| crystal | space group | case | experiment | functional | remark | result |
|---|---|---|---|---|---|---|
| SrRh2Ge2 | I4/mmm | - | - | DFT-r2SCAN | - | plasma energy 4.1 eV; root mean square Fermi speed 0.68 ×10⁶ m/s; states of both spins at Fermi level 0.26 per eV per atom; electron phonon coupling lambda 0.21; transport electron phonon coupling 0.22; phonon energy below which half of the transport coupling lies 15 meV |
| SrS2 | I4/mcm | at 1.5 GPa | - | HSE12 | - | volume 23.2 Å³/atom |
| GeO(SeO4) | C2/c | - | - | DFT-HSE06 | - | calculated least direct gap 4.08 eV |
| C14H18Cl2N2PdS2 | P21/c | - | - | r²SCAN+rVV10 | - | distance to the next valence band 0.00 eV |
| ScAuGe | P63mc | electron carriers | - | r²SCAN + spin-orbit coupling | The undoped crystal's own electrons and holes change the coefficient by 10 μV/K or more up to 10²¹ per cm³ at 300 K, up to 10²¹ at 600 K and up to 10²¹ at 900 K, and the second set's often at heavier doping and lower temperature too. Those values, of which some even have their sign reversed, hang on the overlap, and on giving electrons and holes the same relaxation time. r2SCAN can close a real gap. HSE06 gives these bands no gap | highest power factor over relaxation time (300 K) 7.6 ×10¹⁰ W/(m K² s); highest power factor over relaxation time (600 K) 7.9 ×10¹⁰ W/(m K² s); highest power factor over relaxation time (900 K) 4.5 ×10¹⁰ W/(m K² s) |
| O'3-NaNiO2 | - | - | bulk modulus = 119.6 GPa (monoclinic Jahn-Teller distorted layered, 290 K, high-pressure neutron powder diffraction) | DFT-r2SCAN | - | bulk modulus 132 GPa |
| ordered In0.25Al0.75As | P-43m | - | - | PET-MAD-S 1.6 (machine-learned potential) | - | volume 24.2 Å³/atom |
| Nb2CuZn5 | P4/mmm | - | - | r²SCAN with the coupling to phonons | - | Sommerfeld coefficient γ in r2SCAN 14.15 mJ/(mol K²) |
| MgV6O15 | P1 | - | - | r²SCAN+U | - | spin polarisation of current -3 % |
| La3Al2 | P4/mbm | - | - | DFT-r2SCAN | - | electrons per atom (filled shells, La 5d) 2.1; band centre from the Fermi level (filled shells, La 5d) -1.11 eV; electrons per atom (filled shells, La 4f) 0.1; band centre from the Fermi level (filled shells, La 4f) -0.69 eV; electrons per atom (filled shells, Al 3p) 2.2; band centre from the Fermi level (filled shells, Al 3p) -1.21 eV |
| La2CuS4 | P21/c | electron carriers | - | r²SCAN + spin-orbit coupling | - | Seebeck coefficient at 900 K (doping 1e+18 per cm³) -764 μV/K; Seebeck coefficient at 900 K (doping 1e+19 per cm³) -566 μV/K; Seebeck coefficient at 900 K (doping 1e+20 per cm³) -367 μV/K; Seebeck coefficient at 900 K (doping 1e+21 per cm³) -166 μV/K |
| CsTiO6Cl | P312 | (0001) in-plane biaxial strain of +1.2% | - | DFT-PBEsol | - | lowest optical phonon at the zone centre (negative if imaginary) 33.09 cm⁻¹ |
| Sm3Au3Bi4 | I-43d | (310) facet | - | DFT-r2SCAN | 4f levels left out | surface ionization energy 3.87 eV |
| CaNbWO6 | Pc | - | - | r²SCAN+U | - | electron mass (along a) 1.9 m_e; electron mass (along b) 2.5 m_e; electron mass (normal to the ab plane) 13 m_e |
| BaSi(PO4)2 | C2/m | point defect O_{i} | - | r²SCAN with HSE06 band edges | further charges may be stable | transition level above valence band (+1/0) 1.29 eV; transition level below conduction band (+1/0) 6.11 eV; transition level above valence band (0/-2) 3.34 eV; transition level below conduction band (0/-2) 4.05 eV |
| I-42d MgSiAs2(101) on F-43m GaAs(110) | - | - | - | r²SCAN+rVV10 | - | work of separation 0.879 J/m²; shortest distance across 2.36 Å; interface dipole -0.0716 eV |